Simulation summary

compound	symmetry	system	measured	theory	result
Cu3ZnP2	Pn-3m	-	-	a learned potential, quasi-harmonic to first order, at constant pressure, on a structure that the potential relaxed and DFT didn't	heat capacity at constant pressure at 300 K by a learned potential 143.4 J/(mol K)
CsRb3I4	Pm-3m	-	-	GGA-PBEsol	mean electronic dielectric constant ε∞ 2.864; mean coefficient of linear thermal expansion at T = 300 K 40.98 10⁻⁶/K; Grüneisen parameter at 300 K 1.620; Cp (300 K) 210.16 J/(mol K); entropy S at T = 298.15 K 484.64 J/(mol K); zero-frequency electronic refractive index (directional average) 1.692
TaW2	I4/mmm	-	-	GGA-PBEsol	lowest zone-center optical phonon frequency (negative if imaginary) 162.6 cm^-1; mean coefficient of linear thermal expansion at T = 300 K 4.708 10⁻⁶/K; Grüneisen parameter at 300 K 1.645; Cp (300 K) 72.39 J/(mol K); entropy S at T = 298.15 K 99.00 J/(mol K)
Er3OsSi2	P63/mcm	-	-	PBEsol, harmonic	ratio of upper to lower edge frequency of the lowest phonon band gap (PBEsol, 1 if no gap) 1; PBEsol zero-point energy 29.7 meV atom⁻¹; S_vib (298 K, PBEsol) 214.8 J/(mol K); constant-volume heat capacity at 298 K (PBEsol, harmonic approximation) 141.0 J/(mol K)
Mg2Cd	Cmcm	-	-	GGA-PBEsol	mean coefficient of linear thermal expansion at T = 300 K 25.05 10⁻⁶/K; Grüneisen parameter at 300 K 1.810; Cp (300 K) 74.73 J/(mol K); entropy S at T = 298.15 K 110.97 J/(mol K)
BaCu2SeS	P4/nmm	-	-	r2SCAN, quasi-harmonic to first order, at constant pressure, with the electrons' part, if any	r2SCAN isobaric heat capacity at 300 K 127.0 J/(mol K)
BaTb2MgO5	Pnma	-	-	r2SCAN, quasi-harmonic to first order, at constant pressure, with the electrons' part, if any	r2SCAN isobaric heat capacity at 300 K 188.1 J/(mol K)
rock salt ScSb	Fm-3m	at a pressure of 4.5 GPa	-	GGA-PBEsol	mean coefficient of linear thermal expansion at T = 300 K 8.613 10⁻⁶/K; Grüneisen parameter at 300 K 1.367; Cp (300 K) 47.68 J/(mol K); entropy S at T = 298.15 K 67.50 J/(mol K)
MgO	Fm-3m	at 1.5 GPa	MgO (Fm-3m) at ambient pressure: linear thermal expansion coefficient = 14 10⁻⁶/K (ceramic, average), standard entropy = 27 J/(mol K) (298.15 K, evaluated compilation); MgO (periclase, Fm-3m) at ambient pressure: Grüneisen parameter = 1.54 (298 K), heat capacity = 37.8 J/(mol K) (298 K)	GGA-PBE	mean coefficient of linear thermal expansion at T = 300 K 10.88 10⁻⁶/K; Grüneisen parameter at 300 K 1.586; Cp (300 K) 37.94 J/(mol K); entropy S at T = 298.15 K 27.96 J/(mol K)
Co2(CN2)3	R-3c	-	-	r2SCAN, harmonic, at constant volume	CV(298 K) from r2SCAN harmonic phonons 162 J/(mol K)
Heusler HfAu2In	-	-	-	GGA-PBEsol	lowest zone-center optical phonon frequency (negative if imaginary) 86.09 cm^-1; mean coefficient of linear thermal expansion at T = 300 K 12.58 10⁻⁶/K; Grüneisen parameter at 300 K 2.556; Cp (300 K) 101.68 J/(mol K); entropy S at T = 298.15 K 196.32 J/(mol K)
NiRu	P4/mmm	-	-	PET-OMAD-S (machine-learned potential)	lowest zone-center optical phonon frequency (negative if imaginary) 196.6 cm^-1; mean coefficient of linear thermal expansion at T = 300 K 9.004 10⁻⁶/K; Grüneisen parameter at 300 K 2.272; Cp (300 K) 47.32 J/(mol K); entropy S at T = 298.15 K 58.12 J/(mol K)
BaPt	P63/mmc	-	-	PBEsol, harmonic	ratio of upper to lower edge frequency of the lowest phonon band gap (PBEsol, 1 if no gap) 1; PBEsol zero-point energy 14.8 meV atom⁻¹; S_vib (298 K, PBEsol) 102.0 J/(mol K)
KNa3F4	Pm-3m	-	-	GGA-PBE	mean coefficient of linear thermal expansion at T = 300 K 44.48 10⁻⁶/K; Grüneisen parameter at 300 K 2.049; Cp (300 K) 201.52 J/(mol K); entropy S at T = 298.15 K 258.08 J/(mol K)
TlBiS2	R-3m	at a pressure of 6 GPa	-	GGA-PBEsol	lowest zone-center optical phonon frequency (negative if imaginary) 58.79 cm^-1; mean coefficient of linear thermal expansion at T = 300 K 9.500 10⁻⁶/K; Grüneisen parameter at 300 K 1.252; Cp (300 K) 96.32 J/(mol K); entropy S at T = 298.15 K 164.56 J/(mol K)
SrHf(BO3)2	R-3	element: Sr	-	PBEsol, harmonic	ratio of upper to lower edge frequency of the lowest phonon band gap (PBEsol, 1 if no gap) 1.12; PBEsol zero-point energy 91.6 meV atom⁻¹; S_vib (298 K, PBEsol) 182 J/(mol K); PBEsol strontium phonon band center 120 cm^-1; mean force constant of Sr (PBEsol) 91 N/m; PBEsol rms displacement of Sr along one axis at 0 K 0.0433 Å
Cs3ScGe3Cl12	R3m	-	-	a learned potential, harmonic, at constant volume, on a structure that the potential relaxed and DFT didn't	constant-volume heat capacity CV at 298 K (MLIP, harmonic approximation) 454 J/(mol K)
Ba3Be2Si2O9	C2	-	-	PBEsol, quasi-harmonic to first order, at constant pressure	constant-pressure heat capacity at 300 K calculated with PBEsol 285 J/(mol K)
Zr3AlC2 MAX phase	-	element: Al	-	PBEsol, harmonic	ratio of upper to lower edge frequency of the lowest phonon band gap (PBEsol, 1 if no gap) 1.03; PBEsol zero-point energy 59.2 meV atom⁻¹; S_vib (298 K, PBEsol) 127.8 J/(mol K); constant-volume heat capacity at 298 K (PBEsol, harmonic approximation) 120.0 J/(mol K); PBEsol aluminum phonon band center 176 cm^-1; PBEsol rms displacement of Al along one axis at 298 K 0.124 Å
Cu3Au-type Ni3In	-	double counting: fixed, kelvin: 600	Ni3In (P63/mmc): band gap = 0 eV (a metal, no gap), Sommerfeld coefficient = 51.6 mJ/(mol K²) (with the phonons' share taken from Ni₃Sn, at a low temperature, from the heat capacity, on a sintered polycrystal)	PBEsol+DMFT at 600 K with a fixed double counting, paramagnetic	PM-state E_gap (DMFT) 0.0 eV; correlation-induced mass enhancement calculated with DMFT 1.8; γ_DMFT per f.u. 24.8 mJ/(mol K²); maximum persistent local magnetic moment along one axis in the paramagnetic state (DMFT) 0.2 μ_B; largest equal-time local moment along one axis in DMFT 1.00 μ_B
Li7Cr2O6F3	P-1	-	-	harmonic phonons (r2SCAN+U, with PBEsol+U's Born charges)	average phonon frequency (r2SCAN+U) 379 cm^-1; maximum phonon frequency (r2SCAN+U) 742 cm^-1; E_ZPE (r²SCAN+U) 70.4 meV atom⁻¹; phonon heat capacity at 298 K in the harmonic approximation (r2SCAN+U) 338 J/(mol K)
wurtzite InP	-	-	InP (F-43m): standard entropy = 62.1 J/(mol K) (298.15 K, adiabatic calorimetry)	r2SCAN, harmonic	ratio of the upper to the lower edge of the first phononic band gap (r2SCAN, 1 if gapless) 1.74; r2SCAN-calculated energy of zero-point motion 38.1 meV atom⁻¹; vibrational entropy S_vib at 298 K (r2SCAN) 63.6 J/(mol K)
Li2AgSn	F-43m	-	-	GGA-PBEsol	lowest zone-center optical phonon frequency (negative if imaginary) 129.5 cm^-1; mean coefficient of linear thermal expansion at T = 300 K 21.22 10⁻⁶/K; Grüneisen parameter at 300 K 1.583; Cp (300 K) 94.36 J/(mol K); entropy S at T = 298.15 K 130.04 J/(mol K)
Ta3NbC4	P4/mmm	-	-	GGA-PBEsol	entropy S at T = 298.15 K 157.20 J/(mol K)
CsAuO2	Cmcm	-	-	a learned potential, harmonic, on a structure that the potential relaxed and DFT didn't	upper edge divided by lower edge of the lowest-frequency gap in the phonon spectrum computed with a machine-learning force field (1 without a gap) 1.63; zero-point vibrational energy (ZPVE) from a machine-learning interatomic potential 50.7 meV atom⁻¹; vibrational entropy at 298 K from a machine-learning potential 127.2 J/(mol K)
V	Im-3m	at 6 GPa	V (Im-3m) at ambient pressure: Grüneisen parameter = 1.29, standard entropy = 7.01 cal/(mol K) (298 K); V (bcc, Im-3m) at ambient pressure: linear thermal expansion coefficient = 8.3 10⁻⁶/K (296 to 373 K), heat capacity = 25.6 J/(mol K) (298 K)	GGA-PBEsol	mean coefficient of linear thermal expansion at T = 300 K 7.028 10⁻⁶/K; Grüneisen parameter at 300 K 1.460; Cp (300 K) 24.33 J/(mol K); entropy S at T = 298.15 K 28.92 J/(mol K)
CaAgBi	Pnma	-	-	a learned potential, quasi-harmonic to first order, at constant pressure, on a structure that the potential relaxed and DFT didn't	heat capacity at constant pressure at 300 K by a learned potential 75.6 J/(mol K)
HfGeSi	Cmcm	element: Ge	-	PBEsol, harmonic	ratio of upper to lower edge frequency of the lowest phonon band gap (PBEsol, 1 if no gap) 1; PBEsol zero-point energy 36.6 meV atom⁻¹; S_vib (298 K, PBEsol) 89.1 J/(mol K); constant-volume heat capacity at 298 K (PBEsol, harmonic approximation) 68.7 J/(mol K); PBEsol germanium phonon band center 184 cm^-1; PBEsol rms displacement of Ge along one axis at 298 K 0.074 Å
In3GaN4	P-4m2	-	-	PET-OMAD-S (machine-learned potential)	lowest zone-center optical phonon frequency (negative if imaginary) 87.56 cm^-1; mean coefficient of linear thermal expansion at T = 300 K 4.350 10⁻⁶/K; Grüneisen parameter at 300 K 0.823; Cp (300 K) 154.96 J/(mol K); entropy S at T = 298.15 K 173.44 J/(mol K)
Tc	Fm-3m	-	Tc (hcp, P63/mmc): linear thermal expansion coefficient = 8.06 10⁻⁶/K, heat capacity = 23.8 J/(mol K)	PET-OMAD-S (machine-learned potential)	mean coefficient of linear thermal expansion at T = 300 K 6.703 10⁻⁶/K; Grüneisen parameter at 300 K 1.898; Cp (300 K) 24.20 J/(mol K); entropy S at T = 298.15 K 35.80 J/(mol K)
BaSi2B2O8	P-3	-	-	r2SCAN, harmonic	r2SCAN ratio of the top to the bottom of the first phonon gap (1 if gapless) 1.09; r2SCAN-calculated energy of zero-point motion 105.3 meV atom⁻¹; vibrational entropy S_vib at 298 K (r2SCAN) 183 J/(mol K)
LaLuIClO6	P21/m	element: I	-	a learned potential, harmonic, at constant volume, on a structure that the potential relaxed and DFT didn't	constant-volume heat capacity CV at 298 K (MLIP, harmonic approximation) 191 J/(mol K)